Simulation summary

According to r2SCAN+U, CaPuTi2O6 in Pc has a ΔE_hull of 0.0 meV atom⁻¹ and a ρ_calc of 6.75 g/cm3. At the r2SCAN+rVV10 shifted to the HSE06 gap level, cadmium telluride in P6422 shows a theoretical excess of the optical onset over the energy gap of 0.36 eV, a direct absorption onset at α = 10 μm⁻¹ of 2.76 eV, an α at 589 nm (direct transitions only) of 5.1 per μm and an ideal solar cell efficiency for a 0.5 μm thick absorber with direct absorption only of 21.7 %. At the r²SCAN level, TiPt12In3 in P4/mmm shows a 3d-projected electron count per Ti site in the occupied bands of 2.7, an occupied Ti 3d band center relative to the Fermi level of -2.99 eV, a 5d-projected electron count per Pt site in the occupied bands of 9.0, an occupied Pt 5d band center relative to the Fermi level of -3.30 eV, a 5s-projected electron count per In site in the occupied bands of 1.2 and an occupied In 5s band center relative to the Fermi level of -6.33 eV. According to r2SCAN with HSE06 band edges, interstitial H in LiB13C2 in Imma (in the growth that favours it most) has a formation energy (E_F = E_g/2) of 0.85 eV. According to r²SCAN, SrRh(PO4)2 in C2/m has a Bader volume averaged over Sr sites of 17.6 Å3, a Bader volume averaged over Rh sites of 10.6 Å3, a Bader volume averaged over P sites of 2.9 Å3 and a Bader volume averaged over O sites of 14.6 Å3. At the r²SCAN level, TiNiRuGa in F-43m shows a total magnetic moment per atom of 0.20 μ_B/atom. At the r2SCAN with spin–orbit coupling level, electron transport in SrAg2Si2 in I4/mmm (remark: The undoped crystal's own electrons and holes change the coefficient by 10 μV/K or more up to 10²¹ per cm³ at 300 K, up to 10²¹ at 600 K and up to 10²¹ at 900 K, and the second set's often at heavier doping and lower temperature too. Those values, of which some even have their sign reversed, hang on the overlap, and on giving electrons and holes the same relaxation time. r2SCAN can close a real gap) shows a 600 K Seebeck coefficient when doped to 1e+18 carriers per cubic centimeter of 0 μV K⁻¹, a 600 K Seebeck coefficient when doped to 1e+19 carriers per cubic centimeter of 0 μV K⁻¹, a 600 K Seebeck coefficient when doped to 1e+20 carriers per cubic centimeter of 0 μV K⁻¹ and a 600 K Seebeck coefficient when doped to 1e+21 carriers per cubic centimeter of 1 μV K⁻¹. According to r²SCAN, Sr6Fe(CN2)2N3 in P21212 (at 300 K) has a κ_ph ∥ a of 1.6 W m⁻¹ K⁻¹, a lattice thermal conductivity along [010] of 1.0 W m⁻¹ K⁻¹ and a c-axis lattice thermal conductivity of 2.2 W m⁻¹ K⁻¹. According to r²SCAN, Sr4Sn3O10 in I4/mmm (remark: has imaginary modes) has a largest imaginary phonon frequency of -159 cm-1, a frequency of the highest phonon mode of 823 cm-1 and a zone-center wavenumber ν_LO of the highest longitudinal mode of 783 cm-1. At the LDA+U level, InSc2AlO5 in P3m1 shows an atomic volume of 12.5 A^3/atom. According to r²SCAN, TiTaFe4 in P-3m1 has a volume dependence of the magnetic moment, ∂ln m/∂ln V of 1.30 and a K of 163 GPa. According to r²SCAN, a Lu_W center in WRh3 in P63/mmc (1 in 6) has an a of 5.484 Å, a lattice parameter c of 4.383 Å, a doped-site bond distance d_avg, averaged over the 12 nearest neighbours of 2.781 Å and a change in average atomic volume of 1.634 %. At the r²SCAN level, Y2Ni3B6 in Cmmm shows an interband part of Im ε(ω) at a photon energy of 0.5 eV of 49, an interband part of Im ε(ω) at a photon energy of 0.75 eV of 35, an interband part of Im ε(ω) at a photon energy of 1 eV of 35, an interband part of Im ε(ω) at a photon energy of 1.25 eV of 35, an interband part of Im ε(ω) at a photon energy of 1.5 eV of 29 and an interband part of Im ε(ω) at a photon energy of 2 eV of 17. According to r2SCAN+rVV10, Te3Br in P-1 has an average electron effective mass of 0.37 m_e. At the r2SCAN+rVV10 level, hexagonal Cr2AlC (0001) on hexagonal Si3N4 (0001) (remark: this method failed a lab check: work of separation) shows a work of interfacial separation of 4.11 J m-2. According to HSE06, Mg2Pt3Ge in R-3m has a theoretical band-gap energy (incl. SOC) of 0.00 eV. At the PBEsol, Reuss's bound, as under hydrostatic pressure level, siderite (iron carbonate) shows a bulk modulus B of 116 GPa. Measurements on it find a bulk modulus of 117 GPa (siderite, 300 K). According to r2SCAN+U+rVV10, RbCdVBr6 in C2 has a density-of-states mass of conduction electrons of 9.2 m_e, an effective conduction band density of states (300 K) of 7e+20 cm⁻³, a gap to the next-higher conduction band in the same spin channel of 1.20 eV, an effective mass (holes) of 17 m_e, a valence-band density-of-states effective mass of 10 m_e and an effective density of states at the valence band edge at 300 K of 8.3e+20 cm⁻³. At the r²SCAN level, Ni2PdP in Cmcm shows an interband part of Im ε(ω) at a photon energy of 3 eV of 11 and an interband part of Im ε(ω) at a photon energy of 5 eV of 6.5. At the HISS level, Hf3Al2B4 in R32 (-1.6% uniaxial strain along [1-100]) shows a theoretical energy band gap of 0.00 eV. According to HSE06, V5RuGe2 in P-4m2 (remark: without LO-TO splitting) has a highest phonon wavenumber at q = 0 (without LO–TO splitting) of 313 cm-1. According to r2SCAN with spin–orbit coupling, V3Mo3Al2 in R32 has an orbital magnetic moment of vanadium with spins along c of -0.010 μ_B, an orbital magnetic moment of molybdenum with spins along c of -0.001 μ_B, a V orbital moment for magnetization along the a axis of -0.008 μ_B and a Mo orbital moment for magnetization along the a axis of -0.003 μ_B. According to r2SCAN+U, MgInVO4 in P4122 has a Mg-projected mean phonon frequency of 335 cm-1, an In-projected mean phonon frequency of 171 cm-1, a V-projected mean phonon frequency of 301 cm-1 and an O-projected mean phonon frequency of 449 cm-1. At the HSE06 level, tetragonal inverse spinel zinc germanate (remark: without LO-TO splitting) shows a highest phonon wavenumber at q = 0 (without LO–TO splitting) of 733 cm-1. In the lab, Zn2GeO4 (R-3) shows a highest zone-centre phonon of 802 cm⁻¹ (micro-Raman).